Rh4CaGe6 [I-42m]; r2SCAN; minimum rhodium–germanium bond distance d_min 2.39 Å; minimum calcium–rhodium bond distance d_min 3.06 Å
Al2DySi2 [P-3m1]; r2SCAN; mean imaginary part of the interband dielectric function from 800 to 2500 nm 15
B3PSb2 [P3m1]; HSE06; theoretical smallest valence-to-conduction band gap at the same k-point 1.708 eV
η-AuSn4 [Ccce], +5.4% shear strain between [001] and [100]; SevenNet-l3i5 (machine-learned potential); E_strain 1.895 meV atom⁻¹; shear stress τ 0.428 GPa
Zr2TiPd4Sb4 [I-42m]; r2SCAN; static k value 22
Sr5CaTe6 [C2/m]; r²SCAN+rVV10 shifted to the HSE06 gap; theoretical absorption edge offset above Eg 0.82 eV; direct-transition absorption onset at α = 10 × 10⁴ cm⁻¹ 3.35 eV; α at 589 nm (direct transitions only) 0.00 per μm; ideal PCE at 0.5 μm absorber thickness (direct transitions only) 1.9 %
Cu4FeHf [F-43m]; PBEsol; enthalpy of formation 0.0 eV/atom
C12H14N4O6Zn [P-1], at 0.5 GPa; r²SCAN+D4 (remark: doubtful); directionally averaged hole effective mass (harmonic mean) 2.703 m0
Cs5PTe [P4/mmm]; r²SCAN+rVV10; splitting of the top two valence bands 0.40 eV
NaLiZrSe3 [P21/m]; r2SCAN; enthalpy of formation -1.5 eV/atom
WZn2O4 [C2/c], antisite W on the Zn sublattice (WZn), under the most favorable growth conditions for the defect; r²SCAN with HSE06 band edges; defect formation energy at mid-gap 2.85 eV
AsTeS2 [P1]; r²SCAN+D3(BJ); enthalpy of formation -0.1 eV/atom
In2Sr4N [I41/amd]; r2SCAN; maximum ρλ over the transport axes 169 ×10⁻¹⁶ Ω m²
LiAlSi2O6 [C2/c]; vdW-DF2; unit-cell edge length a 9.704 Å; unit-cell parameter b 8.532 Å; unit-cell parameter c 5.318 Å; angle between the a and c axes 110.78 ° [observed: a = 5.22, b = 8.395, c = 9.099 Å (monoclinic pyroxene (alpha-spodumene), single crystal, 294 K, I2/a setting, single-crystal X-ray diffraction, on the paper's own axes)]
Sn9TiO20 [C2/m], Sb dopant on a Sn site (SbSn), Wyck. 4i, x/a = 0.4, y/b = 0, z/c = 0.9; DD-RSH-CAM; donor level (0/+) below Ec 0.02 eV
FeZrSc3 [Pnma]; r2SCAN; maximum spin moment within an atomic sphere 1.19 Bohr magnetons; mean spin splitting ⟨ΔEs⟩ of the filled bands (topmost 1 eV) 0.024 eV; mean spin-splitting energy over the first 1 eV of the unoccupied bands 0.031 eV; largest transport spin polarization 13 %; relative energy of the lowest-lying non-altermagnetic spin structure (lowest altermagnet taken as zero) 4.4 meV per magnetic atom
ZrHf5N4 [C2/m]; r2SCAN; Fermi-level DOS projected onto Hf 5d orbitals (per eV per Hf atom) 0.63; Fermi-level DOS projected onto Zr 4d orbitals (per eV per Zr atom) 0.35; Fermi-level DOS projected onto N 2p orbitals (per eV per N atom) 0.10
Ir5WTa4 [P4/mmm]; r2SCAN; principal component of the electric field gradient at the tungsten site 8.68 ×10²¹ V/m²; asymmetry parameter η of the W EFG tensor 0.00
CuHfNS [R-3m]; r2SCAN; band gap pressure coefficient 20.1 meV/GPa; theoretical bandgap volume deformation potential αV -3.07 eV; theoretical rate of change of the minimum vertical gap with the natural logarithm of volume -4.49 eV; inverse volume compressibility 153 GPa
Fe5NbZr2B2 [P4/mbm]; r2SCAN; ε2^inter(3 eV) 23; ε2^inter(5 eV) 13
Ti6ZnSb2 [P-62m]; optB86b-vdW; atomic volume 18 Å3/atom
GdBiSe3 [R3m]; HSE06; theoretical minimum direct energy gap 1.59 eV; theoretical Eg^SOC 0.94 eV
UGa2NaBr8 [P2/m]; r²SCAN+rVV10; modulus of the U atomic spin moment with SO coupling 1.37 Bohr magnetons
α-molybdenum ditelluride, Al dopant on a Mo site (AlMo), site fraction 1/8; TPSSh (remark: doubtful); theoretical largest energy gap near the Fermi level 0.346 eV; theoretical HOMO-LUMO gap 0.000 eV; net spin magnetic moment per cell 0.500 Bohr magnetons; highest spin moment of any atom 0.119 Bohr magnetons [observed: undoped MoTe2 (P63/mmc): band gap 1.0 eV (single crystal, resistivity versus temperature)]
fluorite-type nickel disilicide, neutral vacancy on the Ni sublattice (VNi); r2SCAN; ΔM_tot per vacancy 0.00 Bohr magnetons
Sr2BN2F [Pnma]; r2SCAN; principal component of the electric field gradient at the boron site -3.44 ×10²¹ V/m²; asymmetry parameter η of the B EFG tensor 0.01; size of the B NMR quadrupolar coupling CQ 3.38 MHz; highest NQR transition frequency for B 1.69 MHz; principal component of the electric field gradient at the fluorine site 0.42 ×10²¹ V/m²; asymmetry parameter η of the F EFG tensor 0.41
Ir5W4Mg [P4/mmm]; r2SCAN; CIE 1976 lightness 81; a* (CIELAB colour) -1; b* 1; C* (CIELAB color) 1
Sr2GaSn [P21/m]; r2SCAN; elastic stiffness C11 66.5 GPa; elastic stiffness C12 17.3 GPa; elastic stiffness C13 20.4 GPa; elastic stiffness C22 77.1 GPa; elastic stiffness C23 18.4 GPa; elastic stiffness C33 62.7 GPa
C15H13IN2OS [P-1]; r²SCAN+rVV10; splitting of the top two valence bands 0.06 eV
TaAs [I41md]; SOGGA11; frequency of the lowest Γ-point optical mode (negative values denote imaginary frequencies) 115.8 cm-1
TaW2ReS8 [Amm2]; r²SCAN with independent particles and HSE06's gap; variation of the optical absorption onset with polarisation 0.51 eV; independent-particle electronic dielectric constant 10.05; maximum theoretical power conversion efficiency (PCE) of a solar absorber layer 500 nm thick 10.3 %; optical absorption coefficient α at 589 nm 0.00 per μm
Mg2In2Se5 [P-3m1], self-trapped hole; r²SCAN+rVV10; energy gain upon self-trapping 0.12 eV; energy level above the valence band maximum 0.64 eV; lattice distortion energy 0.52 eV